{"formula": "Cu2Mg2ZnO5", "sg": "C2/m", "xc": "r2SCAN", "shear modulus G [GPa]": 76, "Young's modulus E [GPa]": 196}
{"formula": "CaScAgAu", "sg": "#99", "xc": "r2SCAN", "per-atom electron population of the occupied Sc(3d) states": 1.9, "Sc 3d-band center vs. EF (occupied states) [eV]": -2.10, "per-atom electron population of the occupied Ag(4d) states": 9.8, "Ag 4d-band center vs. EF (occupied states) [eV]": -5.15, "per-atom electron population of the occupied Au(5d) states": 9.7, "Au 5d-band center vs. EF (occupied states) [eV]": -5.07}
{"formula": "V₃Se₄", "sg": "#12", "xc": "r2SCAN", "formation energy per atom [eV/atom]": -1.05}
{"formula": "CaAl₂TiO₆", "sg": "#148", "xc": "PBEsol", "linear birefringence (e-ray index minus o-ray index)": -0.238}
{"formula": "anatase (titanium dioxide)", "case": "+1.5% shear strain between [100] and [001]", "experiment": "unstrained TiO2 (anatase, I41/amd): band gap = 3.2 eV", "xc": "AK13", "calculated electronic band gap [eV]": 2.57}
{"formula": "K₂AgPu₃O₁₂", "sg": "#166", "xc": "r²SCAN+U", "saturation magnetization [T]": 0.041}
{"formula": "RbSbTeO6", "sg": "P312", "xc": "r2SCAN", "magnetic moment [μB/atom]": 0.00}
{"formula": "MnFeO₃", "sg": "#15", "xc": "r²SCAN+U", "cell volume per atom [Å³ per atom]": 10.4}
{"formula": "olivine-type Ca₂SiSe₄", "case": "Se self-interstitial, in the growth that favours it most", "xc": "r²SCAN+rVV10 with HSE06 band edges", "E_form (EF at midgap) [eV]": 0.91}
{"formula": "RbTl₂YCl₆", "sg": "#146", "xc": "r²SCAN+rVV10", "calculated lowest direct bandgap [eV]": 4.77, "bandgap calculated with spin–orbit coupling (SOC) [eV]": 4.27}
{"formula": "a-S₀.₄₂₁Ge₀.₃₃Sb₀.₁₃Se₀.₁₁₉", "xc": "a learned potential", "mass density [g/cm3]": 3.875, "atomic number density ρ0 [atoms/nm³]": 37.223, "average coordination number Z": 2.802}
{"formula": "K₂TlHgBr₅", "sg": "#36", "xc": "r²SCAN+rVV10", "per-atom electron population of the occupied K(3p) states": 6.0, "DOS-weighted average of E − E_VBM over occupied K 3p states [eV]": -12.68, "per-atom electron population of the occupied Tl(6s) states": 1.9, "DOS-weighted average of E − E_VBM over occupied Tl 6s states [eV]": -3.70, "per-atom electron population of the occupied Tl(6p) states": 0.9, "per-atom electron population of the occupied Hg(5d) states": 10}
{"formula": "ZnIn₂GeN₄", "sg": "#121", "xc": "r2SCAN", "Kurtz–Perry effective second-harmonic generation coefficient dKP [pm/V]": 5.06, "maximum second-order NLO coefficient d for co-polarized fundamental and SH waves [pm/V]": 6.91, "Miller δ [pm/V]": 0.023}
{"formula": "NbNi₂TeSe", "sg": "#62", "xc": "r²SCAN+rVV10", "per-atom electron population of the occupied Te(5p) states": 4.2, "Te 5p-band center vs. EF (occupied states) [eV]": -3.88, "per-atom electron population of the occupied Se(4p) states": 4.4, "Se 4p-band center vs. EF (occupied states) [eV]": -3.81}
{"formula": "Zn₅TeSe₄", "sg": "#160", "xc": "r²SCAN+rVV10", "ρ [g/cm3]": 5.44, "formation energy ΔEcp relative to the most competing phases [meV atom⁻¹]": 20, "cohesive energy (E_coh) [eV/atom]": 2.92}
{"formula": "P-3m1 SnS2(0001) on Fm-3m ZrO2(111), fit 2", "xc": "r²SCAN+rVV10 with HSE06 band edges", "VBO (film relative to the substrate) [eV]": 0.636, "CBO (film relative to the substrate) [eV]": -2.08}
{"formula": "NaCl-type thulium nitride", "xc": "r2SCAN", "first moment of the normalized thulium partial phonon density of states [cm⁻¹]": 141, "first moment of the normalized nitrogen partial phonon density of states [cm⁻¹]": 435}
{"formula": "LiCa₂InGe₂ (101) surface", "sg": "#62", "case": "terminated by Li over LiGe, from the bulk band edges", "xc": "HSE06", "conduction band minimum below the vacuum level [eV]": 2.92}
{"formula": "CsTbSiS₄", "sg": "#19", "xc": "r²SCAN+rVV10", "cV(298 K) [J g⁻¹ K⁻¹]": 0.344}
{"formula": "SrEr₂S₄", "sg": "#62", "case": "at 300 K", "xc": "r2SCAN", "a-axis κph within one 100 nm crystallite [W/mK]": 1.1, "b-axis lattice thermal conductivity of a single 100 nm grain [W/mK]": 2.9, "lattice contribution to the thermal conductivity along c within one grain of size 100 nm [W/mK]": 1.4}
{"formula": "Janus SnSSe", "sg": "#156", "xc": "PBEsol on HSE06 bands + SOC", "mean mobility of electrons over crystal directions at room temperature [cm²/(V s)]": 66.81, "mobility of electrons within the basal plane at room temperature [cm²/(V s)]": 75.47, "μe,∥c (300 K) [cm²/(V s)]": 49.49, "electron mobility along the stress direction at room temperature [cm²/(V s)]": 75.47, "average electron mobility perpendicular to the stress at room temperature [cm²/(V s)]": 62.48, "direction-averaged hole drift mobility at room temperature [cm²/(V s)]": 25.14}
{"formula": "Ta₂Nb₅Au", "sg": "#139", "xc": "r2SCAN", "incompressibility [GPa]": 192}
{"formula": "Sr₈In₂Ge", "sg": "#12", "xc": "r2SCAN", "C11 [GPa]": 32.7, "C12 [GPa]": 13.4, "C13 [GPa]": 11.0, "C22 [GPa]": 44.4, "C23 [GPa]": 14.0, "C33 [GPa]": 37.6}
{"formula": "Sc₁₁Nb₃O₂₄", "sg": "#1", "case": "O vacancy, site 1a at 0.31 0.76 0.12", "xc": "r²SCAN with HSE06 band edges", "remark": "further charges may be stable", "transition level ε(+2/+1) measured from the VBM [eV]": 3.51, "transition level ε(+2/+1) measured down from the CBM [eV]": 1.01, "transition level ε(+1/0) measured from the VBM [eV]": 4.03, "transition level ε(+1/0) measured down from the CBM [eV]": 0.50}
{"formula": "CsOsO4", "sg": "Pbcn", "case": "(010) surface", "xc": "r²SCAN+rVV10", "remark": "perhaps lowered by a distortion", "surface energy γ [J m⁻²]": 0.08}
{"formula": "InZrSe₂", "sg": "#164", "xc": "r²SCAN+rVV10", "absorption cross section per unit volume of a small sphere in water from 400 to 700 nm [μm²/μm³]": 16, "absorption cross section per unit volume of a small sphere in water from 700 to 1350 nm [μm²/μm³]": 11}
{"formula": "thallium tetrathiophosphate", "sg": "#62", "xc": "r²SCAN+rVV10", "mean on-site force constant Φii of Tl [N/m]": 30, "mean on-site force constant Φii of P [N/m]": 345, "mean on-site force constant Φii of S [N/m]": 124}
{"formula": "Ba₃Bi₂MgO₉", "sg": "#164", "case": "n-type conduction", "xc": "r²SCAN + SOC", "remark": "The undoped crystal's own electrons and holes change the coefficient by 10 μV/K or more up to 10¹⁹ per cm³ at 300 K, up to 10¹⁹ at 600 K and up to 10²⁰ at 900 K, and the second set's often at heavier doping and lower temperature too. Those values hang on the overlap, and on giving electrons and holes the same relaxation time. r2SCAN can close a real gap. HSE06 gives these bands a gap of 0.74 eV", "maximum PF/τ at room temperature [×10¹⁰ W/(m K² s)]": 0.95, "maximum PF/τ at 600 K [×10¹⁰ W/(m K² s)]": 3.1, "maximum PF/τ at 900 K [×10¹⁰ W/(m K² s)]": 6.1}
{"formula": "Hf₂IrB₂", "sg": "#127", "xc": "r2SCAN", "principal component of the electric field gradient at the boron site [×10²¹ V/m²]": -0.40}
{"formula": "CaFe3Ge2", "sg": "P63/mmc", "xc": "r2SCAN", "bare Drude plasma energy [eV]": 4.40, "smallest eigenvalue of the unscreened plasma frequency tensor [eV]": 3.14, "lowest-energy plasmon [eV]": 15.73, "plasmonic FOM (−Re ε/Im ε) at 633 nm": 0.21, "solar absorptivity of the opaque material [%]": 44, "visible light transmittance of a 10 nm film [%]": 36}
{"formula": "CeIr₂Si (101) surface", "sg": "#141", "case": "terminated by Ce over Ir, Si, Ir and Ce", "xc": "r2SCAN", "surface energy γ [J m⁻²]": 1.91}
{"formula": "AuInSe₂", "sg": "#121", "case": "at 300 K", "xc": "r²SCAN+rVV10", "κph ∥ a [W/mK]": 3.0, "lattice thermal conductivity κl in the b direction [W/mK]": 3.0, "phonon thermal conductivity parallel to c [W/mK]": 0.95}